Computed values

According to r2SCAN+rVV10, ReAlSi [Ibam] has a mass density of 9.97 g/cm³, a ΔE vs. competing phases of 28 meV/atom and an E_coh of 6.02 eV atom⁻¹. According to isotropic Eliashberg theory in PBEsol, rock-salt BiLa has a superconducting critical temperature Tc from the isotropic Eliashberg equations of 0.0 K. At the DFT-PBEsol level, Yb2O2Se [P-3m1, No. 164] shows a Hubbard-I f-to-conduction-band excitation energy of 7.4 eV. As measured, Pt3Y (Pm-3m) has a formation enthalpy of -347.6 kJ/mol (direct synthesis calorimetry). According to optB88-vdW, L12 Pt3Y [Pm-3m, No. 221] has a ΔEf of -1.06 eV atom⁻¹. As measured, Ir2CuS4 (Fd-3m) has a volume of 17.05 Å³/atom (295 K, diffraction). According to DFT (r2SCAN), cubic Ir2CuS4 has an average volume per atom of 17.1 Å³ per atom. At the hybrid DFT (HSE06) level, CaNa4Sb2 [R-3m, No. 166] shows a calculated band gap Eg of 1.37 eV. At the isotropic Eliashberg theory in r2SCAN level, C49 HfSi2 [Cmcm] shows a superconducting critical temperature Tc from the isotropic Eliashberg equations of 0.0 K. According to r2SCAN, with a core hole, Y2O5C [Cmcm, No. 63] (element: O) has an average O 1s binding energy (core-hole method) of 529.10 eV and a ΔEB of O 1s (max − min over sites) of 2.51 eV. According to PBEsol+DMFT at 600 K, paramagnetic, CrSbO3 [R3m, No. 160] (double counting: following, kelvin: 600) has a calculated energy gap of the paramagnetic state from dynamical mean-field theory of 2.1 eV, a largest persistent on-site moment along one axis in the paramagnetic DMFT solution of 2.9 μB and a highest DMFT-calculated instantaneous local moment along the quantization axis of 3.05 μB. According to PET-OMAD-S (machine-learned potential), AgScO2 [P6_3/mmc, No. 194] (remark: without LO-TO splitting) has a highest optical phonon frequency at Γ of 672 1/cm. At the r2SCAN+rVV10 level, Rb2CoO3 [Cmcm] shows a mass density of 4.76 g/cm³, a ΔE vs. competing phases of 40 meV/atom and an E_coh of 4.00 eV atom⁻¹. According to DFT-PBEsol, Zn2HgSeTe2 [I-4m2] has an average volume per atom of 28.0 Å³ per atom.